Computed values

Within r2SCAN, ilmenite-type SnCaO<sub>3</sub> is found to have a shear modulus (Hill average) of 61.70 GPa, a Young's modulus (Hill average) of 161.1 GPa, an elastic constant C11 of 253.7 GPa, an elastic constant C12 of 127.4 GPa and an elastic constant C13 of 82.02 GPa. When SnCaO3 (Pnma) is measured, the shear modulus is 88 GPa (powder, ultrasonic interferometry).
A missing In atom complexed with Mg replacing Zn (V<sub>In</sub>–Mg<sub>Zn</sub>) in ZnGaInO<sub>4</sub> (space group No. 10) (atomically ordered alloy) was studied in PBE0 (remark: Mg_Zn–v_In(-2) can rearrange into a lower defect; Mg_Zn–v_In(-3) can rearrange into a lower defect; Mg_Zn–v_In can rearrange into a lower defect), where its transition level above valence band (-2/-3) equals 1.91 eV.
Within MACE-MPA-0 (machine-learned potential), CuIrSc<sub>2</sub> (space group No. 225) ((110) in-plane biaxial strain of +1.6%) is found to have a lowest optical phonon at the zone centre (negative if imaginary) of 66.04 cm⁻¹.
Mn<sub>2</sub>CrSbN (space group No. 123) was studied in r2SCAN, where its permittivity at 633 nm (ε1) equals 8.0 and its permittivity at 633 nm (ε2) equals 23.
rocksalt ZrN (space group No. 225) was studied in LDA, where its density of states within about 0.4 eV of the Fermi level equals 0.331 states/eV per atom.
IrCoCuAl3 (space group P4mm) was studied in r2SCAN, where its magnetic moment equals 0.08 μB per atom.
PtCo<sub>3</sub> (space group No. 65) was studied in r2SCAN, where its volume equals 12.3 Å³ per atom.
V<sub>2</sub>CrAg<sub>2</sub>S<sub>6</sub> (space group No. 12) was studied in r2SCAN, where its electron mass (at 4° from a) equals 1.5 m_e, its electron mass (along b) equals 2.3 m_e and its electron mass (at 4° from the normal to the ab plane) equals 20 m_e.
AlGa<sub>5</sub>Y<sub>2</sub> (space group No. 139) was studied in r2SCAN, where its interband ε2 (0.5 eV) equals 48, its interband ε2 (0.75 eV) equals 18, its interband ε2 (1 eV) equals 15, its interband ε2 (1.25 eV) equals 29, its interband ε2 (1.5 eV) equals 46 and its interband ε2 (2 eV) equals 35.
C6H8Ag5N3O11S2 (space group C2/m) was studied in r2SCAN+rVV10, where its electron mass (along b) equals 6.8 m_e, its electron mass (along [101]) equals 7.1 m_e and its electron mass (at 25° from c) equals 12 m_e.
Cl<sub>i</sub> diffusion in bixbyite Sc<sub>2</sub>O<sub>3</sub> (q=+1) was studied in RPA+ on HSE06's orbitals (remark: In earlier runs, with structures that HSE06 relaxed itself, its barrier was 2.03 eV, so r2SCAN's may not suit this or the later methods; this method missed its lab check), where its migration barrier (in all three dimensions) equals 1.94 eV.
Within PBEsol, Pb3MgS4 (space group Cmmm) is found to have an elastic Debye temperature of 255.3 K.
ZnHf<sub>3</sub>N (space group No. 12) was studied in r2SCAN, where its mean Bader basin volume (Hf) equals 16.7 Å³, its mean Bader basin volume (Zn) equals 20.5 Å³ and its mean Bader basin volume (N) equals 11.6 Å³.
Within LDA, berthierite (FeSb<sub>2</sub>S<sub>4</sub>) (space group No. 62) is found to have a lattice constant a of 10.915 Å, a lattice constant b of 3.564 Å and a lattice constant c of 13.275 Å. When FeSb2S4 (Pnma) is measured, a = 11.401, b = 3.758, c = 14.148 Å (diffraction, on the paper's own axes).
Within r2SCAN, RuTi<sub>2</sub>Ta (space group No. 123) is found to have a density of 9.842 g/cm³, a mean distance to the nearest neighbour of 2.701 Å, a lattice constant a of 3.069 Å, a lattice constant c of 6.765 Å and a mean distance from the Ta site to its 12 nearest neighbours of 2.932 Å.
Cd<sub>2</sub>SrP<sub>2</sub> (space group No. 164) (T = 300 K) was studied in r2SCAN, where its lattice thermal conductivity equals 4.1 W/(m K), its isotopically pure lattice thermal conductivity equals 4.2 W/(m K), its lattice thermal conductivity in 100 nm grains equals 2.6 W/(m K), its lattice thermal diffusivity equals 2.5 mm²/s, its isochoric heat capacity equals 1.63 MJ/(m³ K) and its heat capacity weighted anharmonic linewidth percent of frequency equals 1.8.
Within r2SCAN shifted to the HSE06 gap, LaBa<sub>2</sub>SbO<sub>6</sub> (space group No. 201) is found to have an onset of direct absorption at 10 per μm of 6.54 eV, a direct absorption at 589 nm of 0.00 per μm and an efficiency of an ideal solar cell 0.5 μm thick by direct absorption of 0.0 %.
Within r2SCAN, EuCmV<sub>2</sub>O<sub>8</sub> (space group No. 119) is found to have an electron density of states mass of 17 m_e, an effective density of conduction states at 300 K of 1.7e+21 per cm³, a distance to the next conduction band of its spin of 2.44 eV, a hole mass of 13 m_e, a hole density of states mass of 14 m_e and an effective density of valence states at 300 K of 1.3e+21 per cm³.
C<sub>12</sub>H<sub>7</sub>CeN<sub>2</sub>O<sub>7</sub> (space group No. 9) was studied in r2SCAN+rVV10, where its magnetisation equals 0.040 T.
Within r2SCAN, Zn<sub>5</sub>Au<sub>4</sub> (space group No. 139) is found to have a formation energy of -0.17 eV per atom.
MoCaF<sub>5</sub> (space group No. 14) was studied in r2SCAN+U, where its mean Bader basin volume (Ca) equals 12.0 Å³, its mean Bader basin volume (Mo) equals 13.2 Å³ and its mean Bader basin volume (F) equals 16.4 Å³.
Within r2SCANh, Y7ScTa24N48 (space group Cm) is found to have a magnetic moment of 0.00 μB per atom.
MgYAuAg (space group F-43m) was studied in HSE06, where its theoretical band gap equals 0.00 eV.
Within r2SCAN, beta-Li<sub>3</sub>PO<sub>4</sub> is found to have an electrons per atom (filled shells, P 3p) of 1.1, a band centre from the valence band top (filled shells, P 3p) of -4.55 eV, an electrons per atom (filled shells, O 2p) of 5.2 and a band centre from the valence band top (filled shells, O 2p) of -2.19 eV.
Hole-type charge carriers in SnScAgS<sub>4</sub> (space group No. 74) was studied in HSE06 + spin-orbit coupling, where its highest power factor over relaxation time (300 K) equals 13 ×10¹⁰ W/(m K² s), its highest power factor over relaxation time (600 K) equals 36 ×10¹⁰ W/(m K² s) and its highest power factor over relaxation time (900 K) equals 52 ×10¹⁰ W/(m K² s).
Rb2Bi2O5 (space group P1) was studied in r2SCAN, where its electron mass (at 16° from [1−10]) equals 1.1 m_e, its electron mass (at 19° from b) equals 2.2 m_e and its electron mass (at 5° from the normal to the ab plane) equals 4.4 m_e.
Within r2SCAN, ScSr<sub>2</sub>AsO<sub>6</sub> (space group No. 225) is found to have a highest NQR line (O) of 1.79 MHz.
Within r2SCAN, AuGa5Te8 (space group No. 111) is found to have a r2SCAN gap without the coupling of 0.55 eV.
Within r2SCAN with HSE06 band edges, the NbNi<sub>3</sub>/SiGe(110) contact (remark: this method failed its lab check) is found to have an electron barrier of 0.64 eV and a hole barrier of 0.40 eV.
Within r2SCAN, BiPd<sub>2</sub>Mg<sub>6</sub> (space group No. 71) is found to have a theoretical band gap of 0.00 eV.
Within HSE06, Zn<sub>5</sub>SnS<sub>2</sub>Se<sub>4</sub> (space group No. 12) is found to have a theoretical band gap of 0.48 eV.
SnLi<sub>8</sub> (space group No. 139) was studied in OFR2 (remark: doubtful: the cell isn't fully relaxed), where its volume equals 18.4 Å³ per atom.